compound, symmetry, system, lab value, functional, remark, result
YSc(AsO4)2, I-4m2, -, -, DFT (r2SCAN), -, mass-specific isochoric heat capacity at 298 K 0.529 J/(g K)
hexagonal MoTe2, No. 187, electrons, -, HSE06 + spin-orbit coupling, -, Seebeck coefficient α for a doping density of 1e+18/cm³ at 900 K -747 uV/K; Seebeck coefficient α for a doping density of 1e+19/cm³ at 900 K -566 uV/K; Seebeck coefficient α for a doping density of 1e+20/cm³ at 900 K -369 uV/K; Seebeck coefficient α for a doping density of 1e+21/cm³ at 900 K -178 uV/K
tetragonal CdSiAs2(101) on a tetragonal CuInSe2(101) substrate, -, -, -, hybrid DFT (HSE06), this method missed its lab check, barrier height for holes going from the film to the substrate 0.38 eV; barrier height for electrons going from the substrate to the film 1.11 eV
triclinic ZrF4, No. 2, -, -, DFT (r2SCAN), -, effective mass of holes at 4° to the ac-plane normal 1.3 m_0; effective mass of holes at 3° to the c-axis 13 m_0; m* of holes at 3° from the normal to (100) 44 m_0
monoclinic SnFBr, No. 12, under an applied pressure of 6 GPa, -, DD-PBE0, -, calculated E_g^dir 2.976 eV
tetragonal Cu2CdSiSe4, No. 121, -, -, DFT (r2SCAN), -, maximum phonon frequency 421 cm⁻¹; highest zone-centre LO frequency 421 cm⁻¹; phonon band center 164 cm⁻¹; Debye temperature θ_D from the average phonon frequency 314 K; widest phononic band gap 157 cm⁻¹; ZPVE 30.4 meV atom⁻¹
cubic WNi4Ru, No. 216, -, -, DFT (r2SCAN), -, site-projected magnetic moment of W -0.10 Bohr magnetons; site-projected magnetic moment of Ni 0.44 Bohr magnetons; site-projected magnetic moment of Ru 0.53 Bohr magnetons
triclinic CeBi2NpO8, No. 2, -, -, r2SCAN shifted to the HSE06 gap, -, static index of refraction (electronic only) 2.54; electronic dielectric constant 6.47; index of refraction n for 589 nm light 3.01; long-wavelength birefringence 0.347; birefringence at a wavelength of 589 nm 0.848; absorption threshold for vertical transitions at α = 1 μm⁻¹ 2.11 eV
hexagonal La3MnAlSe7, No. 173, for T = 300 K, -, r2SCAN+rVV10, -, phonon thermal conductivity 1.2 W m⁻¹ K⁻¹; lattice thermal conductivity κ_l in the absence of isotopic disorder 1.2 W m⁻¹ K⁻¹; lattice thermal conductivity including grain-boundary scattering (100 nm grains) 0.91 W m⁻¹ K⁻¹; thermal diffusivity α (lattice only) 0.80 mm²/s; isochoric heat capacity Cv 1.54 MJ/(m³ K); specific-heat-weighted anharmonic phonon linewidth in percent of frequency 2.1
Li6TeO6, R-3, -, volume = 9.70 Å³/atom (diffraction), DFT (r2SCAN), -, volume per atom 10 Å3/atom
TaN(10-10) (P-62m)/hexagonal Al5C3N(0001) interface, -, -, -, r2SCAN+rVV10, this method failed a lab check: work of separation, work of interfacial separation 2.52 J m-2
monoclinic OsSi2, No. 12, -, -, r2SCAN + spin-orbit coupling, "The undoped crystal's own electrons and holes change the coefficient by 10 μV/K or more up to 10²⁰ per cm³ at 300 K, up to 10²⁰ at 600 K and up to 10²¹ at 900 K, and the second set's often at heavier doping and lower temperature too. Those values hang on the overlap, and on giving electrons and holes the same relaxation time. HSE06 gives these bands a gap of 0.24 eV", undoped Seebeck coefficient along the best-conducting direction at 300 K 84 uV/K; undoped Seebeck coefficient along the best-conducting direction at 600 K 99 uV/K; undoped Seebeck coefficient along the best-conducting direction at 900 K 102 uV/K; thermoelectric power of the undoped crystal along its second-best conducting axis at 300 K -26 uV/K; thermoelectric power of the undoped crystal along its second-best conducting axis at 600 K -44 uV/K; thermoelectric power of the undoped crystal along its second-best conducting axis at 900 K -57 uV/K
tetragonal MgHfPt2, No. 123, -, -, DFT (r2SCAN), -, formation enthalpy -1.0 eV per atom
orthorhombic Ti3Sn7O20, No. 65, "V_Ti center, crystallographic site 2a located at 0, 0, 0", -, r2SCAN with HSE06 band edges, -, number of unpaired electrons (q = +1) 1; number of unpaired electrons (q = 0) 0.00; number of unpaired electrons (q = -3) 1; number of unpaired electrons (q = -4) 0.00
orthorhombic TaV2WTe8, No. 44, -, -, r2SCAN+rVV10, -, total magnetic moment per atom 0.2 Bohr magnetons per atom
hexagonal TaNbV25N27, No. 187, -, -, DFT (r2SCAN), -, calculated VBM–CBM gap 0.0 eV
tetragonal La2AuGa, No. 123, -, -, DFT (r2SCAN), -, CIELAB lightness L* 82; redness (a*) 0.00; b* 2; chroma (C*_ab) 2
cubic LiNbIrIn, No. 216, -, -, DFT (PBEsol), -, lowest optical phonon frequency at Γ (imaginary shown as negative) 170.5 cm⁻¹; n_e − n_o 0.000
monoclinic C16H20BrN, No. 4, -, -, r2SCAN+rVV10, -, volume per atom 9 Å3/atom
monoclinic Ca2MoO5, No. 5, -, -, DFT (r2SCAN), -, refractive index for light polarized along the b axis 1.819; refractive index for light polarized at θ = 36° from z and φ = 0° from x 1.870; refractive index for light polarized at θ = 54° from z and φ = 180° from x 1.957
monoclinic As3SI7, No. 8, -, -, r2SCAN+rVV10, -, average Bader volume of As 18.7 Å³; average Bader volume of S 29.9 Å³; average Bader volume of I 42.6 Å³
monoclinic Au3Sn2Sb2, No. 12, "(110) slab, 4.0 Å slab", -, hybrid DFT (HSE06), -, work function Φ 4.3 eV
rhombohedral Mn3Ir4, No. 146, -, -, DFT (r2SCAN), -, maximum magnetic moment on an individual atom 3.66 Bohr magnetons; saturation magnetic polarisation J_s 0.00 T; magnitude of the spin polarisation P at the Fermi energy 0.00 %; magnetic energy difference ΔE = E_other − E_FM (lowest-energy other order) -211 meV per magnetic atom
"β-Al1.25In0.25Ga0.5O3/β-Ga1.25Al0.75O3 heterojunction, pseudomorphic on β-Ga2O3(001)", -, -, -, a dielectric-dependent hybrid + spin-orbit coupling, -, barrier height for electrons going from the first layer to the second layer -0.0152 eV; calculated E_g(first layer) 5.92 eV; calculated E_g(second layer) 5.71 eV